First-principles data

According to DFT-r2SCAN, HfZn (Cmcm) has a formation energy relative to the convex hull of 26 meV per atom, a cohesion energy of 4.14 eV/atom, a N(EF) of 0.77 per eV per atom, a γ_band of 3.62 mJ/(mol K²), a density of 11.18 g/cc and a ΔEf with SOC of -0.220 eV/atom.

At the DFT-r2SCAN level, Al8Cu4Tm (I4/mmm) shows a formation energy relative to the convex hull of 0.0 meV per atom, a N(EF) of 0.25 per eV per atom, a γ_band of 7.8 mJ/(mol K²) and a density of 5.50 g/cc.

At the DFT-r2SCAN level, Ge3Te3Y10 (P-62m) shows a formation energy relative to the convex hull of 78 meV per atom, a cohesion energy of 4.73 eV/atom, a N(EF) of 0.54 per eV per atom, a γ_band of 20.3 mJ/(mol K²), a density of 5.92 g/cc and a ΔEf with SOC of -0.999 eV/atom.

At the DFT-r2SCAN level, Hf3Mn2Zn (P4/mmm) shows a formation energy relative to the convex hull of 104 meV per atom, a cohesion energy of 4.60 eV/atom, a N(EF) of 1.05 per eV per atom, a γ_band of 14.82 mJ/(mol K²), a density of 11.16 g/cc and a ΔEf with SOC of -0.101 eV/atom.

According to DFT-r2SCAN, AsN2PTi4 (P-6m2) has a formation energy relative to the convex hull of 90 meV per atom, a cohesion energy of 5.82 eV/atom, a N(EF) of 0.26 per eV per atom, a γ_band of 4.88 mJ/(mol K²) and a density of 5.41 g/cc.

At the DFT-r2SCAN level, La2MnNi2 (Immm) shows a formation energy relative to the convex hull of 54 meV per atom, a cohesion energy of 4.27 eV/atom, a N(EF) of 0.77 per eV per atom, a γ_band of 9.10 mJ/(mol K²) and a density of 7.17 g/cc.

At the DFT-r2SCAN level, Ni8Ga2B (Immm) shows a formation energy relative to the convex hull of 103 meV per atom, a cohesion energy of 4.65 eV/atom, a N(EF) of 0.59 per eV per atom, a γ_band of 15.3 mJ/(mol K²) and a density of 8.75 g/cc.

According to DFT-r2SCAN, Cu2Fe2P4Zr3 (P-3m1) has a formation energy relative to the convex hull of 71 meV per atom, a cohesion energy of 5.22 eV/atom, a N(EF) of 0.37 per eV per atom, a γ_band of 9.6 mJ/(mol K²) and a density of 6.41 g/cc.

According to DFT-r2SCAN, GePd2Sr2 (Fdd2) has a formation energy relative to the convex hull of 0.0 meV per atom, a cohesion energy of 3.89 eV/atom, a N(EF) of 0.10 per eV per atom, a γ_band of 1.20 mJ/(mol K²) and a density of 6.40 g/cc.

According to r2SCAN+rVV10, NiSe3Te4Y8 (R-3m) has a formation energy relative to the convex hull of 15 meV per atom, a cohesion energy of 5.24 eV/atom, a N(EF) of 0.35 per eV per atom, a γ_band of 13.1 mJ/(mol K²), a density of 5.96 g/cc and a ΔEf with SOC of -1.628 eV/atom.

According to DFT-r2SCAN, WMo7 (R-3m) has a formation energy relative to the convex hull of 1 meV per atom, a cohesion energy of 5.92 eV/atom, a N(EF) of 0.49 per eV per atom, a γ_band of 9.28 mJ/(mol K²), a density of 11.33 g/cc and a ΔEf with SOC of 0.002 eV/atom.

At the r2SCAN+rVV10 level, NiTa2Te5 (Cmcm) shows a formation energy relative to the convex hull of 0.0 meV per atom, a cohesion energy of 4.67 eV/atom, a N(EF) of 0.22 per eV per atom, a γ_band of 4.08 mJ/(mol K²), a density of 8.18 g/cc and a ΔEf with SOC of -0.400 eV/atom.

According to DFT-r2SCAN, YSc2Zr (C2/m) has a formation energy relative to the convex hull of 62 meV per atom, a cohesion energy of 4.41 eV/atom, a N(EF) of 1.06 per eV per atom, a γ_band of 9.96 mJ/(mol K²) and a density of 4.21 g/cc.

According to DFT-r2SCAN, Ca2GaZn3 (Cm) has a formation energy relative to the convex hull of 0.0 meV per atom, a cohesion energy of 2.31 eV/atom, a N(EF) of 0.38 per eV per atom, a γ_band of 5.40 mJ/(mol K²) and a density of 4.62 g/cc.

According to DFT-r2SCAN, CaPtSr2 (Pnma) has a formation energy relative to the convex hull of 33 meV per atom, a cohesion energy of 3.41 eV/atom, a N(EF) of 0.61 per eV per atom, a γ_band of 5.72 mJ/(mol K²), a density of 4.81 g/cc and a ΔEf with SOC of -0.544 eV/atom.

According to DFT-r2SCAN, MnGe (P6/mmm) has a formation energy relative to the convex hull of 56 meV per atom, a cohesion energy of 3.65 eV/atom, a N(EF) of 0.30 per eV per atom, a γ_band of 1.44 mJ/(mol K²) and a density of 6.96 g/cc. As measured, MnGe (P213) has a Sommerfeld coefficient of 16 mJ/(mol K²).